Lu2ReO4F5 (space group C2/c, monoclinic) / DFT-r2SCAN / high-frequency dielectric constant: 2.50 / lowest optical phonon frequency at Γ: -73 cm⁻¹ / highest Γ-point phonon frequency including LO–TO splitting: 1023 cm⁻¹
β-PbO2 / DFT-PBE / atomic volume: 15 Å³ per atom; vs experimental value: volume = 13.87 Å³/atom (diffraction)
NaSrNi2N2 (space group Pmmm, orthorhombic) / r2SCAN+rVV10 / atomic volume: 16 Å³ per atom
fluorite-type BaCl2 / PBEsol+D3 / computed direct gap Eg,dir: 5.568 eV
CsScPt4P2 (space group P4/mmm) / r2SCAN+rVV10 / magnetic moment per atom: 0.0 Bohr magnetons per atom
Li2ZnCl4 (space group I-42m, tetragonal) / DFT-r2SCAN / magnetic moment per atom: 0.0 Bohr magnetons per atom
Ba2TiSi2O7Te (space group P4bm, tetragonal) / r2SCAN+U / magnetic moment per atom: 0.0 Bohr magnetons per atom
CsO (space group Immm), on the lattice of RbO / HSE06@PBE / computed VBM–CBM gap: 3.6 eV